Computed values

Within HSE06 hybrid DFT, Tl2Ca3(CN2)4 (space group C2/m) is found to have a calculated E_g of 2.7 eV.

Within DFT (PBE), Ba3Hf4O11 (space group Cmmm) is found to have a calculated E_g of 3.4 eV.

Within r2SCAN+D4, ScZr2O5Br (space group P21/c) is found to have a calculated E_g of 3.7 eV.

Ba2CrWO6 (space group I4/mmm) was studied in r2SCAN+U, where its calculated E_g equals 0.8 eV.

Within HSE06@PBE, ordered Mg0.5Zn0.5Se (space group P3m1) (-1% biaxial strain in the (0001) plane) is found to have a calculated E_g of 2.7 eV.

In the lab, Li2CO3 (C2/c) shows an optical gap of 7.5 eV (roughly, between 7.1 and 7.6 eV by the onset's assumed shape, at 295 K, by reflection electron energy loss spectroscopy). zabuyelite (lithium carbonate) (space group C2/c) was studied in HSE06+D3, where its calculated E_g equals 7.3 eV.

In the lab, unstrained Ti2CGe (P63/mmc) shows a band gap of 0 eV (a metal, no gap). MAX-phase Ti2CGe (-0.75% uniaxial strain along [0001]) was studied in r2SCAN meta-GGA, where its calculated E_g equals 0.0 eV.

As measured, InN (P63mc) has a band gap of 0.7 eV (approximate). Within HSE06+D3(BJ), hexagonal indium nitride is found to have a calculated E_g of 0.7 eV.

Within HSE06 hybrid DFT, In2TeSe2 (space group Cm) is found to have a calculated E_g of 1.1 eV.

TlPbBrCl2 (space group Cmcm) was studied in HSE06 hybrid DFT, where its calculated E_g equals 3.2 eV.

Experimentally, NaCON (R-3c) has an optical gap of 5.06 eV (powder, UV/Vis absorption edge). Within PBE0, NaCON (space group R-3c) is found to have a calculated E_g of 7.2 eV.

Hf2N2Cl (space group P-3m1) was studied in r2SCAN+rVV10, where its calculated E_g equals 0.0 eV.

Measurements on Ga2O3 (C2/m) find a band gap of 4.9 eV (direct). β-gallium oxide was studied in GW (G0W0@r2SCAN), where its calculated E_g equals 4.9 eV.

In experiments on BaCuScS3 (Cmcm), the band gap is 2.06 eV (powder, diffuse reflection spectroscopy). BaCuScS3 (space group Cmcm) was studied in HSE06 hybrid DFT, where its calculated E_g equals 1.8 eV.

A sheet of AgP2BiSe6 (-3% biaxial strain in its plane) was studied in PW91, where its calculated E_g equals 1.5 eV.

Measurements on LaYS3 (P21/m) find a band gap of 2.0 eV (at an unstated temperature). Within HSE06 hybrid DFT, LaYS3 (space group Cmcm) is found to have a calculated E_g of 1.6 eV.

Within r2SCAN+rVV10, calcium bromide chloride (CaBrCl) (space group Pca21) is found to have a calculated E_g of 5.1 eV.

Ca2N (space group R-3m) (-0.75% biaxial strain in the (0001) plane) was studied in DFT (PBEsol), where its calculated E_g equals 0.0 eV.

Within HSE06 hybrid DFT, CuTlSi2As4 (space group I-4) is found to have a calculated E_g of 0.8 eV.

Experiment gives Al0.25Ga0.75N (alloy, P63mc) a band gap of 3.95 eV (film, 106 nm, 300 K, spectroscopic ellipsometry). ordered Al0.25Ga0.75N (space group P-43m) was studied in MS2, where its calculated E_g equals 2.5 eV.

Experimentally, BeTe (F-43m) has a band gap of 2.8 eV. zinc-blende beryllium telluride was studied in DFT (PBEsol), where its calculated E_g equals 1.8 eV.

Within HSE06 hybrid DFT, Cs2BaF4 (space group Pbam) is found to have a calculated E_g of 7.3 eV.

Within DFT (PBE), YScAl2N4 (space group R-3m) is found to have a calculated E_g of 0.6 eV.

Experimentally, BN (P63/mmc) has a band gap of 6.4 eV (hexagonal, approximate). Within HSE06 hybrid DFT, h-boron nitride is found to have a calculated E_g of 5.5 eV.